P-4m2 Ga2AsP(100) [zincblende (110)] covered by Fm-3m BaSe(100), lattice match 3 by r²SCAN+rVV10 → W_sep 0.461 J/m2, shortest distance across the interface 2.57 Å, potential step due to the interface dipole -1.52 eV
WLiRbO4 (#82), uniaxial strain ε = -2.4% along [001] by DFT-HSE06 → lowest zone-centre optic mode frequency (negative when imaginary) 69.61 cm^-1
FePd2 (I4/mmm) by PBEsol+DMFT at 600 K with a fixed double counting → DMFT magnetic-ion character of the band-edge states (lesser of the two edge values, 0 if there is no gap or a broad band defines it) 0.00 %, mean persistent Fe moment (DMFT) 2.89 Bohr magnetons
C2/m Ga4GeO8(20-1) covered by Fm-3m Cu(111) by r²SCAN+rVV10 (remark: this method failed a lab check: work of separation) → W_sep 0.63 J/m2
CuTeSe4 (P2/c) by r²SCAN+rVV10 → Cu 3d electron count per atom (filled states) 9.7, occupied Cu 3d band centre relative to E_F -2.31 eV, Te 5s electron count per atom (filled states) 2.0, occupied Te 5s band centre relative to E_F -11.16 eV, Te 5p electron count per atom (filled states) 3.6, occupied Te 5p band centre relative to E_F -3.30 eV
SnNbSe4, nanosheet, in-plane ε_xx = ε_yy = +3% by DFT-PBEsol → electronic density of states near the Fermi level (within about 0.2 eV) 0.509 states/eV per atom, total energy per atom referenced to zero strain 14.68 meV/atom, mean normal membrane stress (tension positive) 1.809 N/m
Cmce Ga(100) covered by Pm-3m ScPt(110) by r²SCAN+rVV10 → W_sep 2.00 J/m2, shortest distance across the interface 2.51 Å, contact potential difference -0.80 eV
P63/mmc Zr(0001) on Pnma Sb2Se3(100) by r²SCAN+rVV10 → shortest distance across the interface 2.58 Å, potential step due to the interface dipole -0.25 eV
Fe2CoPd3 (P2/m) by WC → magnetic moment 1.5 Bohr magnetons per atom
W2MgCaO8 (#118) by an estimate of Ce³⁺'s light (r²SCAN+U ΔSCF and a learned potential's force constants, scaled to measurement) → estimated E_em (Ce³⁺, 5d→4f) 3.28 eV
AgCdInS3 (Cm) by DFT-HSE06 → volume 25 Å3/atom
Sn3SrTe4 (#65) by r²SCAN+rVV10 → volume 33 Å3/atom
TlScSe2 (R-3m), (0001) surface by r²SCAN+rVV10 → E_vac − E_VBM 4.0 eV
P4O6S (#14) by r²SCAN+rVV10 shifted to the HSE06 gap → zero-frequency electronic refractive index 1.83, high-frequency relative permittivity 3.34, optical constant n at 589 nm 1.87, birefringence Δn at long wavelengths 0.137, Δn(589 nm) 0.154, Abbe no. 28
AuAgHF6 (#1) by DFT-r2SCAN → E_hull 35 meV/atom, cohesive energy 2.86 eV atom⁻¹, ρ 5.56 g/cm3, SOC-corrected formation energy -1.326 eV atom⁻¹
Ga4Pt3RhY2 (#115) by DFT-r2SCAN → minimum Pt–Ga interatomic distance 2.45 Å, minimum Rh–Ga interatomic distance 2.48 Å, minimum Y–Pt interatomic distance 3.19 Å
SrCrF6 (C2/m) by r²SCAN+U → calculated E_g (direct) 0.99 eV
ML MoSSe (S side down) on a Pt3Sn(111) electrode by r²SCAN+rVV10 with HSE06 band edges (remark: this method failed a lab check: a barrier's change between two contacts, against spectra) → n-type Schottky barrier height 0.692 eV, p-type Schottky barrier height 1.25 eV
Al2Zn5 (#139), at p = 2.5 GPa by DFT-HSE06 → electronic density of states near the Fermi level (within about 0.2 eV) 0.224 states/eV per atom
BiAs7O12 (#1) by HSE06+D3(BJ) (remark: doubtful: it includes the strain energy of another functional's geometry) → heat of formation -1.1 eV atom⁻¹
Ag2ICl4 (C2/m) by r²SCAN+rVV10 → product of resistivity and electron mean free path along the least favourable axis 313 ×10⁻¹⁶ Ω m²
Sc2Sr2O5 (#12), at p = 2.5 GPa by DFT-r2SCAN → lowest zone-centre optic mode frequency (negative when imaginary) 118.9 cm^-1, direction-averaged optical dielectric constant 3.942, directionally averaged long-wavelength refractive index 1.986
I-42d ZnSnSb2(110) with a P-4m2 InGaSb2(112) [zincblende (110)] overlayer, lattice match 2 by r²SCAN+rVV10 (remark: not checked against measurements) → valence band offset ΔE_v (positive if lower in ZnSnSb2) 0.00 eV, conduction band offset ΔE_c (positive if lower in ZnSnSb2) -0.20 eV
BeP2 (#92), calculated at 600 K by DFT-r2SCAN → frequency at 50% cumulative lattice thermal conductivity 92 cm^-1, frequency at 90% cumulative lattice thermal conductivity 164 cm^-1
Al3PtPd2Hf3 (#174) by DFT-r2SCAN → heat of formation -0.9 eV atom⁻¹
Ca2LaAgS4 (P2/m) by DFT-r2SCAN → E_hull 80 meV/atom, cohesive energy 4.82 eV atom⁻¹, ρ 4.00 g/cm3
C9H5ClINO (P21/c) by r²SCAN+rVV10 → minimum C–H interatomic distance 1.08 Å, minimum C–N interatomic distance 1.31 Å, minimum C–O interatomic distance 1.35 Å, C–C nearest-neighbor distance 1.37 Å, minimum C–Cl interatomic distance 1.70 Å, minimum C–I interatomic distance 2.06 Å
Au4AgCa5 (#123) by DFT-r2SCAN → density of states at the Fermi energy 0.70 per eV per atom
Lu1.5Gd0.5O3 (#206), random solid solution by DFT-r2SCAN → heat of formation -3.8 eV atom⁻¹
Zn5CoY6 (#71) by DFT-r2SCAN → magnetisation μ_0M 0.002 T, electron spin polarisation at ε_F 4 %
Sc2PtB3C3Bi (#146) by DFT-r2SCAN → bulk modulus 120 GPa
Ca2GeSe3 (#71) by r²SCAN+rVV10 → average partial charge on calcium by Bader partitioning 1.48 e, average partial charge on germanium by Bader partitioning 0.77 e, average partial charge on selenium by Bader partitioning -1.25 e